DFT results

| Compound | Symmetry | Functional | Incompressibility [GPa] | experiment |
|---|---|---|---|---|
| Al2 Co3 Ga1 | P4/mmm | r2SCAN | 176 | - |
| Sb3O7F | Cmmm | r2SCAN+rVV10 | 218 | - |
| La2IrGa | P21/m | r2SCAN | 60 | - |
| Ca1 S3 Ti1 | Pnma | r2SCAN | 82 | - |
| Mo1 S3 Ti1 | P2$_{1}$/m | r2SCAN | 95 | - |
| Cu3 Nb2 O8 | P$\bar{1}$ | r2SCAN+U | 121 | - |
| Ni1 Ta1 Ti2 | Ama2 | SevenNet-0 (machine-learned potential) | 155 | - |
| ordered Bi$_{2}$Se$_{0.5}$S$_{2.5}$ | C2/m | r2SCAN+rVV10 | 33 | - |
| O19 Re4 Sr7 | C2/m | r2SCAN | 116 | - |
| MgAg2Sn | P4/mmm | r2SCAN | 75 | - |
| As3 In5 S3 | Pmm2 | r2SCAN+rVV10 | 37 | - |
| Cu1 Ga3 Y1 | I$\bar{4}$m2 | r2SCAN | 96 | - |
| Co2CuGe2 | P3m1 | r2SCAN | 154 | - |
| LaPd3Ge | I4mm | r2SCAN | 121 | - |
| Mn2 Ni1 | Pnma | r2SCAN | 114 | - |
| LaMgPdSi2 | P4/nmm | r2SCAN+rVV10 | 93 | - |
| Al2 C3 Th2 | Pnnm | r2SCAN | 149 | - |
| K2Li2SnSe4 | C2/m | PET-OMat-S (machine-learned potential) | 26 | - |
| Ca3 Cd1 Cl4 F4 | Pm | HSE06+D3(BJ) | 28 | - |
| ordered Hf$_{0.5}$Zr$_{0.5}$Ga | I$\bar{4}$m2 | r2SCAN | 128 | - |
| Ti3MoC3 | Cmcm | r2SCAN | 246 | - |
| B12 Zr1 | Fm$\bar{3}$m | RPBE | 226 | bulk modulus = 234 GPa (from elastic constants measured at low temperature) |
| As2 Gd1 K3 S8 | C2/c | r2SCAN+rVV10 | 19 | - |
| AlGaTe3 | Cmc21 | HSE06+D3(BJ) | 39 | - |